DFT results

CaLaGa₃O₇ (P2₁) was studied in r2SCAN meta-GGA, where its cell volume per atom equals 13.9 Å³/atom.
Within r2SCAN+rVV10, BaSrPb₂Br₈ (Pmmm) is found to have a formation energy of -1.73 eV atom⁻¹.
Within r2SCAN meta-GGA, La₂Ni₃CuSb₄ (P4̄m2) is found to have a bare Drude plasma energy of 3.30 eV, a smallest principal Drude plasma energy ħω_p of 2.88 eV, a lowest bulk plasmon energy of 14.68 eV, a solar absorptance α_s (opaque) of 47 %, a VLT (10 nm film) of 27 % and a width of the hyperbolic region of 0.00 eV.
RuO₂(100) grown on cubic GaN(110) was studied in r2SCAN+rVV10 (remark: this method failed a lab check: work of separation), where its work of separation W_sep equals 3.82 J/m2.
Y₆AsSe₅ (C2/m) was studied in r2SCAN meta-GGA, where its wavelength at the reflectance minimum equals 450 nm and its reflectivity at the bottom of the spectral dip equals 8 %.
ZrF₄·3H₂O (P1̄) was studied in r2SCAN+rVV10, where its elastic modulus c24 equals 17.2 GPa, its elastic modulus c25 equals -2.9 GPa, its elastic modulus c26 equals 6.1 GPa, its elastic modulus c34 equals 19.6 GPa, its elastic modulus c35 equals -1.4 GPa and its elastic modulus c36 equals 11.1 GPa.
PdIr₂F₉ (P321) (T = 300 K) was studied in r2SCAN meta-GGA, where its lattice contribution to the thermal conductivity along a within one grain of size 100 nm equals 2.3 W m⁻¹ K⁻¹, its lattice thermal conductivity along the b axis within a single 100 nm grain equals 2.3 W m⁻¹ K⁻¹ and its c-axis lattice thermal conductivity of a single 100 nm grain equals 3.9 W m⁻¹ K⁻¹.
Cd₂Zn₃S₂Se₃ (R3m) was studied in BEEF-vdW, where its CBM effective mass equals 0.11 m₀.
Within rVV10, HgGaSSe (R3m) (remark: without LO-TO splitting) is found to have a highest phonon wavenumber at q = 0 (without LO–TO splitting) of 277 cm⁻¹.
In experiments on unstrained Au3Cd (P4/mmm), the volume is 17.46 Å³/atom (diffraction). Within r2SCAN meta-GGA, Au₃Cd (I4/mmm) (uniaxial strain ∥ [110]: -1%) is found to have a cell volume per atom of 18.1 Å³/atom.
Fr₄US₅ (I4) was studied in r2SCAN+rVV10, where its energy above hull (E_hull) equals 0.0 meV/atom, its calculated density equals 5.75 g/cm3 and its ΔE_f with SOC equals -1.422 eV atom⁻¹.
When CuGaSe2 (chalcopyrite, I-42d) is measured, the band gap is 1.73 eV (low temperature). Within HSE06 hybrid DFT, CuGaSe2 (P-4m2) is found to have a theoretical band-gap energy of 0.95 eV.
Within r2SCAN meta-GGA, Pd12AlSn3 (P4/mmm) is found to have a shortest Pd–Al bond length of 2.72 angstrom, a smallest palladium–palladium separation d_min of 2.72 angstrom and a shortest Pd–Sn bond length of 2.81 angstrom.
Within HSE06 hybrid DFT, Fr₂KScF₆ (Fm3̄m) is found to have a theoretical band-gap energy of 8.62 eV.
NaAlSi3O8 (P-1) was studied in r2SCAN meta-GGA, where its elastic modulus c44 equals 39.7 GPa, its elastic modulus c55 equals 26.6 GPa, its elastic modulus c66 equals 30.2 GPa, its elastic modulus c14 equals 11.2 GPa, its elastic modulus c15 equals 8.2 GPa and its elastic modulus c16 equals 0.7 GPa.
R-3m KBiS2(10-14) on P-4m2 AlInP2(100) [zincblende (110)] was studied in r2SCAN+rVV10 with HSE06 band edges, where its VBM of KBiS₂ relative to AlInP₂ equals -0.79 eV.